Compound	Space group	System	measured	Method	Result
F5NiPdRb	Amm2, No. 38	-	-	r2SCAN+U	V/N 14 Å³/atom
RhAuCd2	Fm-3m	-	-	DFT-r2SCAN	mass density 12.56 g/cm3; E_coh per atom 2.91 eV atom⁻¹; density of states at the Fermi energy 0.50 per eV per atom
HfO4Sn	P2/c, No. 13	-	-	a calculation of effective masses (r2SCAN on HSE06's structure, without spin-orbit coupling)	average hole effective mass 2.82 m0; electron DOS mass 0.50 m0; smallest principal value of the conduction-band effective mass tensor 0.40 m0; effective electron mass mn* in the direction of largest mass 0.90 m0; splitting between the lowest and next conduction bands at the conduction band minimum 1.23 eV; valence-band DOS effective mass 4.50 m0
IrNiSb2Sr	P4/nmm, No. 129	-	-	DFT-r2SCAN	V/N 22 Å³/atom
Ga2O7Si2	P-1, No. 2	-	-	DFT-r2SCAN	optical dielectric constant 3.02; minimum optical phonon frequency at q = 0 139 1/cm; max. Gamma-point phonon frequency (incl. LO/TO splitting) 1233 1/cm
KMgHg2P	P4/nmm	-	-	r2SCAN+rVV10, for the best-conducting or the mean polarisation	lowest plasmon energy for the electric field along the most conductive direction or averaged over directions 10.51 eV
rocksalt IK	-	-	-	DD-r2SCANH with spin-orbit coupling	minimum direct energy gap less the fundamental gap with the dielectric-dependent hybrid DD-r²SCANH 0.00 eV
Cu	-	-	volume = 11.83 Å³/atom (diffraction)	GFN1-xTB (tight binding)	V/N 14 Å³/atom
AlNi	P-3m1, No. 164	-	AlNi (Pm-3m): volume = 11.96 Å³/atom (diffraction)	PET-OMat-S (machine-learned potential)	V/N 13 Å³/atom
ordered Mg0.5Cd0.5Te	Cm, No. 8	-	-	DFT-PBEsol	mean Cd–neighbor distance (4 nearest neighbors) 2.814 angstrom; mean Mg–neighbor distance (4 nearest neighbors) 2.788 angstrom
AsLi8Mg	P63mc, No. 186	-	-	DFT-PBE	mass density 1.41 g/cm3; E_coh per atom 1.99 eV atom⁻¹; density of states at the Fermi energy 0.36 per eV per atom
cubic BAs	F-43m	+0.75% biaxial strain in the (001) plane	unstrained BAs (cubic (zinc blende), F-43m): band gap = 1.82 eV (single crystal, 300 K, UV-visible absorption)	GFN1-xTB (tight binding)	computed bandgap energy 1.1 eV
CsLuS2	R-3m, No. 166	-	-	r2SCAN+rVV10	net magnetization 0.0 μB/atom
Br2Gd2S	R-3m, No. 166	-	-	r2SCAN+rVV10	largest atomic magnetic moment 7.18 μ_B; magnetisation μ0M 0.00 T; energy change from FM to the most stable non-FM ordering -121 meV per magnetic atom
Nb2VGeB4	P-6m2	-	-	DFT-r2SCAN	net magnetization 0.0 μB/atom
shandite-type Ni3Sn2S2	R-3m	+0.75% biaxial strain in the (0001) plane	unstrained Ni3Sn2S2 (R-3m): a = 5.465, c = 13.196 Å (powder X-ray diffraction); unstrained Ni3Sn2S2 (rhombohedral, R-3m): density = 6.97 g/cm³ (calculated from X-ray cell)	DFT-PBEsol	a-axis lattice constant 5.465 angstrom; c 12.96 angstrom; mass density 7.096 g/cm3; mean nearest-neighbor separation 2.316 angstrom; minimum first-shell distance around S 2.161 angstrom; longest S–neighbour distance in the first coordination sphere 2.161 angstrom